Simulation summary

trigonal Rb$_{3}$Bi$_{2}$Br$_{3}$Cl$_{6}$ [P321] by r2SCAN+rVV10 → bismuth electric field gradient (V$_{zz}$) -5.13 ×10²¹ V/m², asymmetry parameter of the electric field gradient at Bi 0.00, magnitude of the Bi quadrupole coupling constant 52.3 MHz, highest-frequency Bi NQR line 8.72 MHz, bromine electric field gradient (V$_{zz}$) 21.3 ×10²¹ V/m², asymmetry parameter of the electric field gradient at Br 0.07
HgPF6Br [P1], sheet, 2 layers by HSE12+SOC → calculated E$_{g}$^dir 1.492 eV
AgInHfTe3 [P21/m] by HSE06 hybrid DFT → calculated band gap 0.45 eV
a-SnTe$_{9}$ by r2SCAN+rVV10 (remark: a learned potential made the glass) → specific heat capacity in the harmonic approximation at 500 K 0.196 J/(g K), specific heat capacity in the harmonic approximation at 600 K 0.196 J/(g K)
monoclinic NaAlNpO$_{5}$ [C2/c] by r2SCAN meta-GGA → magnetic moment 0.00 Bohr magnetons per atom
monoclinic Pt$_{3}$AlSi$_{5}$ [C2/c] by r2SCAN meta-GGA → lightness in the CIE L*a*b* color space 66, redness (a*) 8, CIELAB yellow-blue coordinate b* 2, C*$_{ab}$ 9
monoclinic ordered Sc$_{2}$Se$_{0.5}$S$_{2.5}$ [C2/m] by GW (G0W0 from r2SCAN) → calculated band gap 1.51 eV
cubic rubidium calcium fluoride by MS2 → mean atomic volume 17.7 Å3/atom; vs expt.: volume = 17.56 Å³/atom (diffraction)
wurtzite AlN [P63mc], Ca on Al's site next to Hf on Al's site by r2SCAN meta-GGA (remark: at or just beyond a band edge in HSE06) → (1-/2-) charge transition level above the VBM 5.34 eV
tetragonal CaY$_{2}$O$_{4}$(301) surface [I$\bar{4}$2d] by r2SCAN meta-GGA → surface energy γ 1.37 J/m2
monoclinic BaSi$_{2}$O$_{5}$ (barium disilicate) [C2/c] by r2SCAN meta-GGA → static ε$_{r}$ 8.3; vs expt.: BaSi2O5 (Pnma): static permittivity = 6.7 (polycrystal, 92% dense, Hakki-Coleman resonator)
K2GaNp3O12 [C2/m] by r2SCAN meta-GGA → cohesive energy of the solid 5.50 eV per atom, crystal density 5.67 g/cc, energy of formation including the spin-orbit interaction -2.685 eV per atom
orthorhombic La$_{2}$ThSe$_{5}$ [Pnma] by r2SCAN+rVV10 → n(La 5d) per atom summed over filled states 1.8, n(La 4f) per atom summed over filled states 0.2, La 4f-band center vs. VBM (occupied states) -1.54 eV, n(Th 6d) per atom summed over filled states 2.3, n(Th 5f) per atom summed over filled states 0.6, Th 5f-band center vs. VBM (occupied states) -1.43 eV
triclinic GaS$_{2}$ [P$\bar{1}$] by HSE06 hybrid DFT → high-frequency relative permittivity 5.09, real part of the refractive index 2.26, linear birefringence 0.357, R (below E$_{g}$) 0.149, electronic part of the polarisability (α$_{el}$) 9.17 Å³ per formula unit
triclinic MgIn$_{2}$S$_{4}$ (magnesium indium sulfide) [P$\bar{1}$] by r2SCAN+rVV10 → mean atomic volume 23.8 Å3/atom; vs expt.: MgIn2S4 (Fd-3m): volume = 21.80 Å³/atom (diffraction)
tetragonal Sr$_{4}$SnTe$_{5}$ [I4/mmm] by r2SCAN+rVV10 → electron DOS mass m$_{de}$ 0.78 m_0, N$_{C}$ (300 K) 1.7e+19 cm^-3, energy distance from the lowest conduction band to the next 0.20 eV, m$_{h}$ 0.17 m_0, hole density-of-states effective mass 0.70 m_0, 300 K effective density of valence-band states N$_{V}$ 1.5e+19 cm^-3
tetragonal Ta$_{4}$V$_{2}$FeRu [P4/mmm], 2 + 2 superlattice by r2SCAN meta-GGA (remark: doubtful) → mean atomic volume 15.3 Å3/atom
monoclinic Cs$_{7}$Fe$_{2}$O$_{8}$ [P2$_{1}$/c] by r2SCAN+U → elastic shear modulus 11.1 GPa, Young modulus 29.2 GPa, Poisson ratio 0.32, crystal density 4.87 g/cc, modulus of hydrostatic compression 26.0 GPa, A$_{U}$ 0.51
hexagonal CdSe(10$\bar{1}$0)/orthorhombic OsSb$_{2}$(101) heterojunction by r2SCAN+rVV10 with HSE06 band edges → valence-band edge of the film above that of the substrate -0.93 eV, conduction-band edge of the film above that of the substrate -0.35 eV
rhombohedral Y$_{6}$AsO$_{12}$ [R$\bar{3}$] by r2SCAN meta-GGA → phonon free energy F$_{ph}$(50 K) 60 meV per atom, phonon free energy F$_{ph}$(100 K) 59 meV per atom, phonon free energy F$_{ph}$(200 K) 50 meV per atom, phonon free energy F$_{ph}$(298 K) 33 meV per atom, phonon free energy F$_{ph}$(600 K) -56 meV per atom, phonon free energy F$_{ph}$(1000 K) -231 meV per atom
triclinic Cu$_{3}$AsO$_{6}$ [P$\bar{1}$] by r2SCAN meta-GGA → energy above the convex hull 75 meV per atom, cohesive energy of the solid 4.02 eV per atom, crystal density 5.92 g/cc
kukharenkoite-(La) (Ba$_{2}$La(CO$_{3}$)$_{3}$F) by r2SCAN shifted to the HSE06 gap → long-wavelength refractive index 1.67, high-frequency relative permittivity 2.80, real part of the complex refractive index at 589 nm 1.69, Δn (long-wavelength limit) 0.139, birefringence at 589 nm 0.145, Abbe's number 72
orthorhombic CrAu$_{5}$ [Cmmm] by r2SCAN meta-GGA → stiffness coefficient c$_{11}$ 177 GPa, stiffness coefficient c$_{12}$ 122 GPa, stiffness coefficient c$_{13}$ 126 GPa, stiffness coefficient c$_{22}$ 172 GPa, stiffness coefficient c$_{23}$ 141 GPa, stiffness coefficient c$_{33}$ 171 GPa
V$_{x}$La$_{1-x}$Pd$_{3}$ (x = 0.25) [Pm$\bar{3}$m], disordered solid solution by r2SCAN meta-GGA → energy of mixing 28.3 meV per atom, interaction parameter of mixing Ω$_{mix}$ 0.604 eV per shared site, crystal density 10.3 g/cc, relative volume deviation from Vegard's law 0.5 %
rhombohedral ordered In$_{0.8}$Ga$_{0.2}$As [R3m] by r2SCAN meta-GGA (remark: doubtful: the gap is so narrow that the bands may be crossed or inverted) → calculated E$_{g}$^dir 0.028 eV; vs expt.: In0.8Ga0.2As (alloy, zinc blende, F-43m): band gap = 0.55 eV (film, 77 K, photoluminescence)
B27 iron monoboride by r2SCAN meta-GGA → charge-current spin polarization P$_{j}$ (majority spin positive) 0.00 %, lowest intraband plasma frequency over all polarization directions 2.26 eV, intraband plasma frequency maximised over crystal directions 3.69 eV, bulk resistivity times mean free path, ρ$_{0λ}$ 14.6 10⁻¹⁶ Ω m², resistivity × electron MFP, best axis 11.5 10⁻¹⁶ Ω m², ρλ along the worst axis 24.5 10⁻¹⁶ Ω m²
Cu6Zn [R-3] by r2SCAN meta-GGA → magnitude of the Zn quadrupole coupling constant 2.73 MHz, highest-frequency Zn NQR line 0.819 MHz
orthorhombic K$_{2}$CdPb(001) surface [Cmcm], outermost layer a half layer of Cd, subsurface K$_{2}$Pb, from the bulk band edges by HSE06 hybrid DFT → E$_{vac}$ − E$_{CBM}$ 2.83 eV
8H-zinc sulfide, point defect Vac$_\text{Zn}$ (q = 0), site 2b at 1/3 2/3 0.75, Zn-rich by r2SCAN meta-GGA → formation energy before geometry optimization 4.79 eV
cubic IrAg$_{7}$ [Fm$\bar{3}$m] by CHGNet 0.3.0 (machine-learned potential) → lowest q = 0 optical phonon frequency ν$_{opt}$ (minus sign if imaginary) 55.38 cm-1
tetragonal Zr$_{2}$NiGa$_{8}$ [P4/mmm] by r2SCAN meta-GGA → bulk modulus B 109 GPa
monoclinic Ba$_{3}$Cd$_{2}$Sb$_{4}$ [C2/m] by r2SCAN+rVV10 → small-sphere absorption in water over the 400–700 nm range 8.1 μm²/μm³, small-sphere absorption in water over the 700–1350 nm range 1.2 μm²/μm³